monoclinic Li2CO3: theory against experiment

### Density
| source | value | notes |
|---|---|---|
| experiment | 2.11 g/cm³ | monoclinic, 298 K |
| experiment | 2.1 g/cm³ | zabuyelite, single crystal, calculated from X-ray cell |
| experiment | 2.111 g/cm³ | monoclinic |
| experiment | 2.09 g/cm³ | zabuyelite, single crystal, 289 K, heavy liquid |
| r2SCAN+D4 | 2.15 g/cm³ | calculated |
| GGA-PBE | 2.025 g/cm³ | calculated |
| HSE06+D3 | 2.19 g/cm³ | calculated |
| HSE06 hybrid DFT | 2.09 g/cm³ | calculated |
| r2SCAN0 | 2.16 g/cm³ | calculated |
| optB86b-vdW | 2.1 g/cm³ | calculated |
| r2SCAN+rVV10 | 2.16 g/cm³ | calculated |
| PBE0 | 2.09 g/cm³ | calculated |
| GGA-PBEsol | 2.108 g/cm³ | calculated |
| r2SCAN meta-GGA | 2.12 g/cm³ | calculated |
| rev-vdW-DF2 | 2.09 g/cm³ | calculated |

### Static dielectric constant
| source | value | notes |
|---|---|---|
| experiment | 4.9 | 291 K, at 0.2 MHz |
| HSE06 hybrid DFT | 5.28 | calculated |
| r2SCAN+rVV10 | 5.29 | calculated |
| GGA-PBE | 5.435 | calculated |
| DFT-LDA | 5.55 | calculated |
| revPBE+D3 | 5.65 | calculated |
| HSEsol | 5.26 | calculated |
| r2SCAN meta-GGA | 5.2 | calculated |
| GGA-PBEsol | 5.449 | calculated |
| RPBE | 5.75 | calculated |
| r2SCAN0 | 5.11 | calculated |
| revPBE | 5.76 | calculated |
| PBE0 | 5.27 | calculated |
| PBE+D3 | 5.48 | calculated |
| BLYP | 5.5 | calculated |

### Band gap
| source | value | notes |
|---|---|---|
| experiment | 7.5 eV | optical gap, roughly, between 7.1 and 7.6 eV by the onset's assumed shape, at 295 K, by reflection electron energy loss spectroscopy |
| vdW-DF-cx | 5.11 eV | calculated |
| HSE06 hybrid DFT | 7.20 eV | calculated |
| revPBE+D3 | 5.17 eV | calculated |
| HSE06+D3 | 7.27 eV | calculated |
| r2SCAN+D3 | 5.83 eV | calculated |
| DFT-LDA | 4.99 eV | calculated |
| GGA-PBEsol | 5.01 eV | calculated |
| GGA-PBE | 5.10 eV | calculated |
| SCAN | 5.84 eV | calculated |
| PBE0@PBE | 8.02 eV | calculated |
| HSEsol | 7.22 eV | calculated |
| GW (G₀W₀@r2SCAN) | 9.59 eV | calculated |
| DD-RSH-CAM | 10.86 eV | calculated |
| PBE+D3 | 5.11 eV | calculated |

### Lattice thermal conductivity at 300 K
| source | value | notes |
|---|---|---|
| experiment | 1.463 W/(m K) | thermal conductivity, solid |
| r2SCAN meta-GGA | 6.905 W/(m K) | calculated |
| PET-OMAD-S (machine-learned potential) | 5.75 W/(m K) | calculated |
| Boltzmann equation in r2SCAN | 6.44 W/(m K) | calculated |
| Boltzmann equation in the hybrid HSE06, by the Boltzmann equation in HSE06 | 6.97 W/(m K) | calculated |

### Formation energy
| source | value | notes |
|---|---|---|
| experiment | -1215.9 kJ/mol, or -2.1003 eV/atom | formation enthalpy, 298 K |
| experiment | -1200 kJ/mol, or -2.1 eV/atom | formation enthalpy, thermochemical compilation |
| experiment | -289.7 kcal/mol, or -2.094 eV/atom | formation enthalpy, 298 K |
| experiment | -1215.5 kJ/mol, or -2.0996 eV/atom | formation enthalpy, monoclinic, 298 K |
| GGA-PBEsol | -1.976 eV/atom | calculated |
| r2SCAN+rVV10 | -2.05 eV/atom | calculated |
| HSEsol | -2.02 eV/atom | calculated |
| r2SCAN0 | -2.058 eV/atom | calculated |
| HSE06 hybrid DFT | -1.975 eV/atom | calculated |
| DFT-LDA | -2.163 eV/atom | calculated |
| PBE0 | -1.981 eV/atom | calculated |
| r2SCAN meta-GGA | -2.024 eV/atom | calculated |
| MACE-MPA-0 (machine-learned potential) | -2.055 eV/atom | calculated |
| optB86b-vdW | -2.013 eV/atom | calculated |
| LAK | -2.046 eV/atom | calculated |
| GGA-PBE | -1.913 eV/atom | calculated |
| optB88-vdW | -2.07 eV/atom | calculated |
| r2SCAN+D3 | -2.05 eV/atom | calculated |

### Bulk modulus
| source | value | notes |
|---|---|---|
| experiment | 31.5 GPa | powder, high-pressure neutron diffraction |
| r2SCAN meta-GGA | 60 GPa | calculated |
| HSE06 hybrid DFT | 58 GPa | calculated |
| r2SCAN+rVV10 | 60.3 GPa | calculated |